First-principles data

Q: What does r²SCAN+rVV10 give for DyCo(CN)6·4H2O in Cmcm?
A: The Dy-projected mean phonon frequency is 134 cm-1, the Co-projected mean phonon frequency is 357 cm-1, the C-projected mean phonon frequency is 746 cm-1, the O-projected mean phonon frequency is 380 cm-1, the N-projected mean phonon frequency is 557 cm-1 and the H-projected mean phonon frequency is 1662 cm-1.

Q: What does GGA-PBEsol give for Sr2ZnO3 in P-3m1 (with the lattice vectors of Ca2ZnO3)?
A: The elastic modulus C33 is 292.4 GPa, the elastic modulus C44 is 109.4 GPa, the Poisson's ratio (Voigt–Reuss–Hill average) is 0.367, the polycrystalline P-wave velocity is 6.748 km/s, the polycrystalline transverse sound velocity is 3.093 km/s and the Debye temperature from elastic constants is 451.2 K.

Task: estimate the r²SCAN with HSE06 band edges result for the Al vacancy (VAl) in InAlN2 in Pmc21.
Answer: number of unpaired electrons in the +3 charge state 0.00, number of unpaired electrons in the +1 charge state 0.00, number of unpaired electrons in the 0 charge state 1, number of unpaired electrons in the -1 charge state 2, number of unpaired electrons in the -2 charge state 1 and number of unpaired electrons in the -3 charge state 0.00

Q: What does HSE give for Zn3Zr2TiN6 in C2/m?
A: The V/N is 10.8 Å³ per atom.

Q: What does r²SCAN give for tetragonal VIr (+5.4% [110]/[001] shear strain)?
A: The average nearest-neighbour interatomic distance is 2.585 Å, the minimum first-shell coordination distance d_min of Ir is 2.585 Å and the maximum distance from Ir to its first-shell neighbors is 2.738 Å.

Q: What does r²SCAN give for Fe2Ni6Rh in C2/m?
A: The density of electronic states at εF is 0.70 per eV per atom.

Q: What does r²SCAN give for Y2Au4ZnGa3 in P-4m2?
A: The Y-site Vzz is 3.02 ×10²¹ V/m², the EFG asymmetry parameter η at the Y site is 0.27, the Zn-site Vzz is -1.16 ×10²¹ V/m², the EFG asymmetry parameter η at the Zn site is 0.00, the Zn NQCC (absolute value) is 3.42 MHz and the maximum zinc nuclear quadrupole resonance (NQR) frequency is 1.03 MHz.

Q: What does r²SCAN give for TaPdAu4 in C2/m?
A: The Im ε_inter at ħω = 0.5 eV is 48, the Im ε_inter at ħω = 0.75 eV is 33, the Im ε_inter at ħω = 1 eV is 25, the Im ε_inter at ħω = 1.25 eV is 23, the Im ε_inter at ħω = 1.5 eV is 25 and the Im ε_inter at ħω = 2 eV is 19.

Q: What does mTASK give for RuAg3Co2 in P3m1?
A: The magnetic moment is 0.90 Bohr magnetons per atom.

Task: estimate the r²SCAN result for CaAuZn2Si in I4mm.
Answer: Im ε_inter at ħω = 0.5 eV 20, Im ε_inter at ħω = 0.75 eV 9.7, Im ε_inter at ħω = 1 eV 5.5, Im ε_inter at ħω = 1.25 eV 5.9, Im ε_inter at ħω = 1.5 eV 8.9 and Im ε_inter at ħω = 2 eV 17

Task: estimate the HSE result for AgMgVO4 in I-4.
Answer: calculated min. direct gap 4.18 eV and calculated E_gap with SO coupling 4.07 eV

Task: estimate the HSE result for La on Hf's site in amorphous HfO2 (mean over sites) (remark: this method missed its lab check; a learned potential made the glass; only 3 of 6 sites gave a value).
Answer: vertical charge transition level above the VBM, charge 0 to -1 2.70 eV and Ec − E_vert(0→-1) 2.93 eV

Task: estimate the r²SCAN+rVV10 shifted to the HSE06 gap result for CeGaTe2 in P21/m.
Answer: calculated absorption edge offset above Eg 0.07 eV, E_onset (direct absorption, α = 10/μm) 2.10 eV and ideal solar cell efficiency for a 0.5 μm thick absorber with direct absorption only 27.7 %

Task: estimate the r²SCAN result for La2IrZn2 in C2/m.
Answer: La-5d N(EF) per eV per La atom 1.04, La-4f N(EF) per eV per La atom 0.096, Ir-5d N(EF) per eV per Ir atom 0.26 and Zn-3d N(EF) per eV per Zn atom 0.010

Q: What does r²SCAN+rVV10 give for La8Sb4AsSe3 in R-3m?
A: The barycentre of the filled part of the Sb 5p band referenced to the Fermi energy is -2.28 eV, the n(As 4s) per atom summed over filled states is 1.5, the barycentre of the filled part of the As 4s band referenced to the Fermi energy is -10.55 eV, the n(As 4p) per atom summed over filled states is 3.8, the barycentre of the filled part of the As 4p band referenced to the Fermi energy is -2.59 eV and the n(Se 4p) per atom summed over filled states is 4.5.

Q: What does r²SCAN give for the (100) ZrTi2Al5 surface in I4/mmm?
A: The WF is 4.21 eV.

Task: estimate the AMSET without the carriers' screening of phonons (r²SCAN's bands fitted to HSE06's, with spin-orbit coupling) result for In4Se2S in Pnnm (temperature: 300, bands: hse06, carriers: electrons, doping: 19).
Answer: electron mobility at 300 K (AMSET) 263 cm² V⁻¹ s⁻¹, μe (AMSET, 300 K, second-best axis) 218 cm² V⁻¹ s⁻¹, POP share of the total electron scattering rate at 300 K (pure crystal) 99 %, polar optical phonon scattering rate of electrons in the pure crystal at 300 K 43.2 per ps, μe (n = 10¹⁹ cm⁻³, 300 K, AMSET) 212 cm² V⁻¹ s⁻¹ and n-type electrical conductivity from AMSET at a carrier density of 10¹⁹ cm⁻³ and T = 300 K 339 S/cm

Q: What does r²SCAN give for the neutral La vacancy (VLa) in Ruddlesden–Popper BaLa2In2O7 (La-rich conditions)?
A: The unrelaxed formation energy E_f is 14.86 eV and the change in net magnetic moment is 1 μ_B.

Q: What does r²SCAN+U+rVV10 give for Mn5CrO12 in C2/m?
A: The upper limit of the phonon spectrum is 693 cm-1, the maximum longitudinal phonon frequency at the Gamma point is 689 cm-1, the average phonon frequency is 440 cm-1, the ΘD from the first moment of the phonon DOS is 843 K, the widest phononic band gap is 0 cm-1 and the ZPE is 81.8 meV atom⁻¹.

Task: estimate the DFT-LDA result for the (100) surface of CaMgBi in I4/mmm (6.8 Å film) (remark: doubtful: it includes the strain energy of another functional's geometry).
Answer: surface formation energy 0.95 J m⁻²

Task: estimate the r²SCAN+rVV10 result for the (101) Cs2HgSiTe4 surface in I-42m.
Answer: surface formation energy 0.34 J m⁻²

Task: estimate the r²SCAN result for Y3IrZn3 in C2/m.
Answer: avg. Bader vol. (Y) 17.4 Å³, avg. Bader vol. (Ir) 28.0 Å³ and avg. Bader vol. (Zn) 24.1 Å³

Q: What does r²SCAN + spin-orbit coupling give for Y4Co2Zn3 in P2/m?
A: The spin magnetization is 0.09 T.

Task: estimate the r²SCAN result for Ba2Au6GaSi2 in R-3m.
Answer: Im ε_inter at ħω = 0.5 eV 51, Im ε_inter at ħω = 0.75 eV 41, Im ε_inter at ħω = 1 eV 27, Im ε_inter at ħω = 1.25 eV 24, Im ε_inter at ħω = 1.5 eV 23 and Im ε_inter at ħω = 2 eV 15

Q: What does r²SCAN with HSE06 band edges give for S-site F (FS) in Cu10Te4S13 in Cm (4b lattice site, (x, y, z) = (0.37, 0.37, 0.52), growth limit where this defect forms most easily) (remark: further charges may be stable)?
A: The charge-state +1 formation energy (EF at the VB maximum) is 0.50 eV and the charge-state -1 formation energy (EF at the VB maximum) is 1.81 eV.

Measurements on unstrained InP (F-43m) find a volume of 25.03 Å³/atom (diffraction).
Task: estimate the PET-MAD-S 1.6 (machine-learned potential) result for rock-salt InP in Fm-3m (-1% biaxial strain in the (001) plane).
Answer: V/N 20.4 Å³ per atom

Task: estimate the HSE result for ZrTiIr2As2 in Pm.
Answer: calculated band gap 1.30 eV

Task: estimate the EAM (force field) result for ZrPt6Al in P4/mmm.
Answer: min. optical phonon freq. at Γ (imag. as negative) 55.21 cm-1

Task: estimate the r²SCAN+rVV10 result for Tl2CeNp2Se6 in C2/m.
Answer: average Bader charge of Tl 0.58 e, average Bader charge of Ce 1.83 e, average Bader charge of Np 1.82 e and average Bader charge of Se -1.10 e

Task: estimate the r²SCAN result for SrLa2HfO6 in R3.
Answer: average on-site force constant of Sr 150 N/m, average on-site force constant of La 188 N/m, average on-site force constant of Hf 356 N/m and average on-site force constant of O 145 N/m

Task: estimate the DFT-LDA result for AlBr2I in P-1 (at 6 GPa).
Answer: min. optical phonon freq. at Γ (imag. as negative) 65.92 cm-1

Q: What does GGA-PBEsol give for SnGePb in P3m1 (remark: without LO-TO splitting)?
A: The highest optical phonon frequency at Γ is 208 cm-1.